DFT results

Q: What does DFT (r2SCAN) give for SrSb3O7 in Pnma?
A: The formation energy is -1.67 eV per atom.

Q: What does r2SCAN+rVV10 give for selenium monosulfide (SeS) in C2?
A: The formation energy is 0.05 eV per atom.

Task: estimate the hybrid DFT (HSE06) result for GdOF in P4/nmm.
Answer: formation energy -3.81 eV per atom
When GdOF (R-3m) is measured, the formation enthalpy is -1201 kJ/mol (powder, 298 K, oxide melt drop solution calorimetry).

Task: estimate the SOGGA11 result for As₄Ga₅In₂Sb₃ in R3m.
Answer: formation energy -0.07 eV per atom

Q: What does MACE-MPA-0 (machine-learned potential) give for GaMo in Pm3̄m?
A: The formation energy is 0.15 eV per atom.

Task: estimate the HSE06+D3 result for zinc-blende beryllium telluride.
Answer: formation energy -0.45 eV per atom

Q: What does r2SCAN+D4 give for praseodymium oxysulfide (Pr₂O₂S) in P3̄m1?
A: The formation energy is -3.57 eV per atom.
In the lab, it shows a formation enthalpy of -1743 kJ/mol (powder, average of compiled experimental values).

Task: estimate the hybrid DFT (HSE06) result for Al₆As₃P₂Sb in P4̄m2.
Answer: formation energy -0.58 eV per atom